Calculated properties

| formula | space group | system | functional | remark | calculated direct band gap [eV] | lab value |
|---|---|---|---|---|---|---|
| Na3As-type lithium phosphide | - | - | DFT-PBEsol | - | 2.053 | - |
| Al3AsSb2 | P3m1 | - | GW (G₀W₀@LDA) | - | 0.768 | - |
| InGa2N3 | #146 | - | DFT-PBEsol | - | 0.820 | - |
| InAlP2 | P3m1 | - | HSE06@PBE | - | 2.392 | Al0.5In0.5P (alloy, F-43m): smallest direct gap = 2.69 eV (film, 5 K) |
| Al2GaN3 | I4/mmm | - | DFT-PBEsol | - | 3.420 | Al2GaN3 (alloy, P63mc): band gap = 4.87 eV (film, optical transmittance and reflectance) |
| YScGaN3 | P3m1 | -3% biaxial strain in the (0001) plane | DFT-PBEsol | - | 1.556 | - |
| ZnMgO2 | #115 | (100) biaxial strain, ε = +2% | PBE+rVV10L | - | 1.692 | ZnMgO2 (alloy, P63mc): band gap = 4.5 eV (film) |
| ScAlGaN3 | C2/c | - | DFT (r2SCAN) | - | 2.701 | - |
| α-quartz SiO2 | P3121 | (0001) surface, 12.9 Å film | PBE0@PBE | - | 6.388 | bulk SiO2 (P42/mnm): optical gap = 8.75 eV (single crystal, 290 K, optical absorption threshold) |
| cubic cadmium fluoride | - | - | DFT-PBE | - | 3.436 | smallest direct gap = 8.4 eV |
| zinc telluride | - | under 1.5 GPa | PBE+U | - | 1.484 | ZnTe (cubic, F-43m) at ambient pressure: band gap = 2.26 eV (300 K) |
| MgZn4O5 | R3m | +1% biaxial strain in the (0001) plane | DFT (r2SCAN) | - | 1.439 | Zn0.8Mg0.2O (alloy, Fm-3m): smallest direct gap = 4.73 eV (film, abstract says band gap) |
| InNaSe2 | #166 | -3.6% (0001) biaxial strain, out-of-plane dimension fixed | PBE+D3(BJ)+SOC | - | 1.407 | - |
| cadmium telluride | - | -3% uniaxial deformation along [111], cell otherwise fixed | revTPSS | - | 0.870 | unstrained CdTe (F-43m): band gap = 1.56 eV (0 K) |
| aluminum arsenide | - | (001) biaxial strain, ε = -2.25% | GW (G₀W₀@PBE) | - | 3.094 | unstrained AlAs (F-43m): smallest direct gap = 3.02 eV |
| sodium beryllate | #139 | - | DFT-PBEsol | - | 2.508 | - |
| B1 sodium bromide | - | - | DFT (r2SCAN) | - | 5.027 | band gap = 7.5 eV (rock-salt, approximate) |
| MgHgSe2 | P3m1 | - | DFT (r2SCAN) | - | 0.665 | - |
| GaInSeTe | - | two-dimensional (2D) nanosheet, two monolayers stacked with a 180° twist, tellurium over hollow sites | HSEsol | - | 1.620 | - |
| MoWS3Se | #156 | (0001) biaxial strain, ε = -2.25% | GFN1-xTB (tight binding) | doubtful: it relaxed to a cell whose proportions differ from the given one's by over 8% | 1.071 | - |
| rock-salt zinc oxide | #225 | under 3 GPa | DFT (r2SCAN) | - | 3.012 | ZnO (P63mc) at ambient pressure: band gap = 3.2 eV (300 K) |
| In3BN4 | R-3m | - | PBE0 | - | 2.123 | - |
| B2NP | #156 | under 1.5 GPa | hybrid DFT (HSE06) | - | 1.940 | - |
| beta-zirconium diiodide | - | - | DFT (LDA) | - | 0.284 | band gap = 0.1 eV (β (WTe2 type), approximate, electrical) |
| LiAlSi | F-43m | +1% biaxial strain in the (110) plane | hybrid DFT (HSE06) | - | 2.142 | - |
| GaInN2 | #160 | uniaxial [0001] strain of +1.5% | PBE+D3(BJ) | - | 0.160 | In0.5Ga0.5N (alloy, wurtzite, P63mc): band gap = 1.75 eV (film, 295 K, optical absorption) |
| cubic zinc sulfide | - | - | GW (G₀W₀@PBE) | - | 3.154 | band gap = 3.66 eV (zincblende, 300 K, direct) |
| AlSc2InN4 | #156 | - | DFT-PBE | - | 1.914 | - |
| LuGaO3 | I4/mcm | - | LAK | - | 4.484 | - |
| InBN2 | #115 | (110) biaxial strain, ε = -0.5% | HSE06@PBE | - | 2.021 | - |
| GaY2ScN4 | #166 | - | DFT-PBEsol | - | 1.339 | - |
| KF | Fm-3m | - | HSE06@PBE | - | 8.389 | band gap = 11.0 eV |